Simulation summary

formula & space group & case & theory & calculated band gap E_g [eV] & observed \\
\hline
mercury oxide & Pm-3n & in the CdO lattice & DFT (LDA) & 0.0 & unstrained HgO (Pnma): band gap 2.2 eV (at an unstated temperature) \\
SiGe7 & P-4m2 & ε_[110] = -2%, uniaxial & GFN1-xTB (tight binding) & 0.0 & - \\